Calculated properties

Al7InP8 (P-3m1, no. 164) | MS-PBEl | V/N: 16.8 Å³ per atom
Ag2NiRhF8 (P2/m, no. 10) | DFT-r2SCAN | V/N: 13.8 Å³ per atom
COTe (R3m, no. 160) | PET-OMat-S+D3(BJ) (machine-learned potential) | V/N: 26.3 Å³ per atom
Y2Ir6Al (C2/m, no. 12) | DFT-r2SCAN | V/N: 17.5 Å³ per atom
Zr10IrSb5 (I422) | DFT-r2SCAN | V/N: 21.8 Å³ per atom
Cu4ZnGa3 (R-3m, no. 166) | DFT-HSE06 | V/N: 13.5 Å³ per atom
Fr2PuO5 (P4/mmm) | r2SCAN+rVV10 | V/N: 24.5 Å³ per atom
CdZnGeO4 (P2/m, no. 10) | DFT-PBEsol | V/N: 10.7 Å³ per atom
YSc2Au3 (P4/mmm, no. 123) | optB88-vdW | V/N: 20.4 Å³ per atom
Sb2S3 (P21/c, no. 14), +0.8% isotropic strain within the (010) plane | r2SCAN+D3(BJ) | V/N: 26.4 Å³ per atom [measured: unstrained Sb2S3 (Pnma): volume = 24.37 Å³/atom (diffraction)]
Ni7Ge (Fm-3m, no. 225), +1.2% isotropic strain within the (001) plane | PET-OMat-S (machine-learned potential) | V/N: 11.1 Å³ per atom
MgIn2(BO3)2 (P-1, no. 2) | DFT-r2SCAN | V/N: 11.9 Å³ per atom
RbHS (Cmcm), at 6 GPa | AM05 | V/N: 19.3 Å³ per atom
V3O4F2 (Pmn21) | r2SCAN+U | V/N: 10.5 Å³ per atom
GeS2 (P21/c) | DFT-HSE06 | V/N: 31.2 Å³ per atom [measured: GeS2 (I-42d): volume = 22.88 Å³/atom (diffraction)]
CoPt2Pd5 (I4/mmm, no. 139), collinear AFM, moments changing sign from one (110) plane to the next | DFT-r2SCAN (remark: doubtful: the cells may be in different spin or electronic states, so their differences needn't come from the stated change) | V/N: 14.6 Å³ per atom
gamma-Ir2Zn11 | DFT-r2SCAN | V/N: 14.1 Å³ per atom [measured: volume = 14.53 Å³/atom (diffraction)]
TaNbInC (P-6m2, no. 187) | DFT-r2SCAN | V/N: 15.7 Å³ per atom
ZnMnS2 (I-42d) | DFT-HSE06 | V/N: 21.1 Å³ per atom
HfTi2C2 (Immm, no. 71) | r2SCAN+SOC | V/N: 13.2 Å³ per atom
AlIn3Br12 (C2, no. 5), +1.6% isotropic strain within the (100) plane | HSE06+D3 | V/N: 32.4 Å³ per atom
C6H6AgNO4 (P21/c, no. 14) | r2SCAN+rVV10 | V/N: 9.4 Å³ per atom [measured: volume = 9.99 Å³/atom (296 K, diffraction)]
C6H9N7O3 (P-1, no. 2) | r2SCAN+rVV10 | V/N: 9.0 Å³ per atom [measured: volume = 9.78 Å³/atom (295 K, diffraction)]
In2Ga2PSb3 (P3m1, no. 156) | SevenNet-0 (machine-learned potential) | V/N: 30.8 Å³ per atom
C20H15NO3 (P-1, no. 2) | r2SCAN+rVV10 | V/N: 9.4 Å³ per atom
Mo3WTe2S2Se4 (Pm, no. 6), superlattice with 2/2 periodicity | HSE06+D3 | V/N: 20.8 Å³ per atom
Ti5CuSn2 (I4/mcm, no. 140) | DFT-PBEsol | V/N: 17.0 Å³ per atom
MgGeO3 (P21/m, no. 11), -1.5% strain applied along the [010] axis | MACE-MPA-0+D3(BJ) (machine-learned potential) | V/N: 12.1 Å³ per atom [measured: unstrained MgGeO3 (C2/c): volume = 10.88 Å³/atom (293 K, diffraction)]
CoSe5 (P2/m) | DFT-r2SCAN | V/N: 21.1 Å³ per atom
K5TeO6 (C2/m, no. 12) | DFT-r2SCAN | V/N: 17.4 Å³ per atom
Zr3Ir2RhGa3 (P-62m, no. 189) | DFT-r2SCAN | V/N: 17.1 Å³ per atom
HfTiGe2O8 (Imm2, no. 44), +1.5% isotropic strain within the (001) plane | DFT-HSE06 | V/N: 10.6 Å³ per atom